Calculated properties

At the r²SCAN+rVV10 level, tetragonal carbon dioxide (CO2) (P4_2/mnm) shows a gap slope with pressure of 20.6 meV/GPa, a calculated gap slope with log volume of -0.22 eV, a calculated least direct gap slope with log volume of -1.67 eV and a hydrostatic bulk modulus of 10.9 GPa. As measured, CO2 (Pa-3) has a bulk modulus of 8 GPa (from measured speeds of sound). According to r²SCAN, double perovskite lanthanum zinc titanate has a gap slope with pressure of -1.9 meV/GPa, a calculated gap slope with log volume of 0.31 eV, a calculated least direct gap slope with log volume of 0.27 eV and a hydrostatic bulk modulus of 164 GPa. At the r²SCAN level, monoclinic Rb2NaCo(CN)6 (P2_1/c) shows a gap slope with pressure of 45.3 meV/GPa, a calculated gap slope with log volume of -0.95 eV, a calculated least direct gap slope with log volume of -0.88 eV and a hydrostatic bulk modulus of 20.9 GPa. According to r²SCAN, triclinic SrCdAs2O7 (P-1) has a gap slope with pressure of 31.9 meV/GPa, a calculated gap slope with log volume of -2.37 eV, a calculated least direct gap slope with log volume of -2.68 eV and a hydrostatic bulk modulus of 74.1 GPa. At the r²SCAN+rVV10 level, monoclinic MnIn2Zr2Se6 (C2/m) shows a gap slope with pressure of -145 meV/GPa, a calculated gap slope with log volume of 5.13 eV, a calculated least direct gap slope with log volume of 4.56 eV, a log moment slope with log volume of 0.09 and a hydrostatic bulk modulus of 35.4 GPa. According to r²SCAN, monoclinic Y2SnF8 (C2/m) has a gap slope with pressure of 39.7 meV/GPa, a calculated gap slope with log volume of -2.57 eV, a calculated least direct gap slope with log volume of -0.40 eV and a hydrostatic bulk modulus of 64.6 GPa. According to r²SCAN, trigonal AgCuMgF6 (P-31c) has a gap slope with pressure of -30.5 meV/GPa, a calculated gap slope with log volume of 1.88 eV, a calculated least direct gap slope with log volume of 1.88 eV, a log moment slope with log volume of 0.75 and a hydrostatic bulk modulus of 61.8 GPa. At the r²SCAN+rVV10 level, BaTeS3 (Pna21) shows a gap slope with pressure of -200 meV/GPa, a calculated gap slope with log volume of 5.79 eV, a calculated least direct gap slope with log volume of 5.79 eV and a hydrostatic bulk modulus of 28.9 GPa. According to r²SCAN, hexagonal Ga5O7(OH) (P6_3mc) has a gap slope with pressure of 51.0 meV/GPa, a calculated gap slope with log volume of -9.82 eV, a calculated least direct gap slope with log volume of -9.82 eV and a hydrostatic bulk modulus of 193 GPa. According to r²SCAN, monoclinic Ba2O(SO4) (C2/m) has a gap slope with pressure of 22.5 meV/GPa, a calculated gap slope with log volume of -0.78 eV, a calculated least direct gap slope with log volume of -0.95 eV and a hydrostatic bulk modulus of 34.8 GPa. According to r²SCAN, orthorhombic CoSbS3 (Pnma) has a gap slope with pressure of -54.2 meV/GPa, a calculated gap slope with log volume of 2.46 eV, a calculated least direct gap slope with log volume of 2.26 eV and a hydrostatic bulk modulus of 45.5 GPa. According to r²SCAN+rVV10, CsB5O6(OH)4·2H2O (C2/c) has a gap slope with pressure of 170 meV/GPa, a calculated gap slope with log volume of -3.93 eV, a calculated least direct gap slope with log volume of -3.93 eV and a hydrostatic bulk modulus of 23.1 GPa.